{"formula": "Sc2Ti2ON3", "sg": "R-3m, No. 166", "xc": "the learned potential PET-MAD, at its own relaxed structure and not DFT's", "mean atomic volume of the MLFF-optimized structure [Å³ per atom]": 10.31, "E_f (MLIP energies, MLIP-relaxed geometries) [eV/atom]": -2.389, "ΔE_MLIP vs. competing phases (all phases MLIP-relaxed) [meV per atom]": 31}
{"formula": "ordered K0.25Li0.75Br", "sg": "I-42m, No. 121", "xc": "r²SCAN", "heat of formation [eV/atom]": -1.76}
{"formula": "Ba2Cd2OS3", "sg": "Pmc21, No. 26", "xc": "r²SCAN", "ρ [g/cc]": 5.12, "energy above the lowest-energy combination of other phases [meV per atom]": 51, "cohesive energy [eV/atom]": 3.96}
{"formula": "AgBaTeF", "sg": "P4/nmm, No. 129", "xc": "r²SCAN", "heat of formation [eV/atom]": -2.20}
{"formula": "Mg2SiO4", "sg": "Fd-3m, No. 227", "xc": "r²SCAN", "ρ [g/cc]": 3.57, "energy above the lowest-energy combination of other phases [meV per atom]": 55, "cohesive energy [eV/atom]": 5.80, "measured": "density 3.563 g/cm³ (ringwoodite, anhydrous)"}
{"formula": "B1 PbTe", "xc": "rev-vdW-DF2", "computed lowest direct band-gap energy E_dir [eV]": 0.755, "measured": "smallest direct gap 0.32 eV (rocksalt, 300 K, direct)"}
{"formula": "ScAlSb2O6", "sg": "P21/c", "xc": "r²SCAN+rVV10", "heat of formation [eV/atom]": -2.34}
{"formula": "ReO3", "sg": "Pm-3m, No. 221", "xc": "r²SCAN", "average volume per atom [Å³ per atom]": 13.2}
{"formula": "WO3", "sg": "Pm-3m", "xc": "PBEsol", "remark": "doubtful", "direction-averaged hole mass mh (harmonic mean) [m_0]": 1.700}
{"formula": "Fe2VAl", "sg": "P4/mmm, No. 123", "xc": "PBEsol", "ρ [g/cc]": 7.01, "Fermi-level density of states [per eV per atom]": 0.14}
{"formula": "AuSb3", "sg": "Im-3m, No. 229", "xc": "r²SCAN+rVV10", "ρ [g/cc]": 9.16, "energy above the lowest-energy combination of other phases [meV per atom]": 106, "cohesive energy [eV/atom]": 2.99, "Fermi-level density of states [per eV per atom]": 0.51}
{"formula": "ZnTe", "sg": "F-43m, No. 216", "xc": "r²SCAN", "average volume per atom [Å³ per atom]": 28.3, "measured": "volume 28.22 Å³/atom (diffraction)"}
{"formula": "B2 RuAl", "sg": "Pm-3m", "case": "+2.4% biaxial strain in the (001) plane", "xc": "optB88-vdW", "remark": "doubtful", "strain energy Es [meV per atom]": 14.16}
{"formula": "cubic V3Si", "xc": "r²SCAN", "shear modulus G [GPa]": 86}
{"formula": "Ba3Hf2O7", "sg": "I4/mmm, No. 139", "xc": "HSE06", "computed bandgap energy [eV]": 5.19}
{"formula": "ScRh6P4", "sg": "P-6m2", "xc": "r²SCAN", "shear modulus G [GPa]": 41, "elastic modulus [GPa]": 116}
{"formula": "CsLaMo2O8", "sg": "P4/nnc", "xc": "r²SCAN", "heat of formation [eV/atom]": -2.64}
{"formula": "Na2TiTeO6", "sg": "R3, No. 146", "xc": "HSE06", "computed bandgap energy [eV]": 4.43}
{"formula": "Na2Ca2N", "sg": "R-3m, No. 166", "xc": "phonons alone in PBEsol, at 300 K", "electron mean free path at 300 K [nm]": 26.4}
{"formula": "PdAuInSb", "sg": "P3m1, No. 156", "xc": "PBE", "computed bandgap energy [eV]": 0.00}
{"formula": "Na4BaO3", "sg": "C2/m", "xc": "r²SCAN", "ρ [g/cc]": 3.60, "energy above the lowest-energy combination of other phases [meV per atom]": 50, "cohesive energy [eV/atom]": 3.52}
{"formula": "Sc4Se4S", "sg": "I4/m, No. 87", "xc": "r²SCAN", "ħω_p (minimum over directions) [eV]": 3.36, "largest principal value of the plasma frequency tensor [eV]": 4.03, "rms Fermi velocity [10⁵ m/s]": 4.88, "ρ × λ [10⁻¹⁶ Ω m²]": 19.2, "(ρλ)_min (best transport axis) [10⁻¹⁶ Ω m²]": 16.6, "ρλ along the worst axis [10⁻¹⁶ Ω m²]": 20.9}
{"formula": "MoAg2", "sg": "Immm", "xc": "PBEsol", "νH": 0.390, "longitudinal sound velocity vl (polycrystalline) [km s⁻¹]": 4.524, "aggregate shear-wave velocity VS [km s⁻¹]": 1.919, "Debye temperature from elastic wave velocities [K]": 255.9}
{"formula": "rock-salt AgCl", "sg": "Fm-3m", "xc": "PBE+D3(BJ)", "average volume per atom [Å³ per atom]": 21.1, "measured": "volume 21.33 Å³/atom (diffraction)"}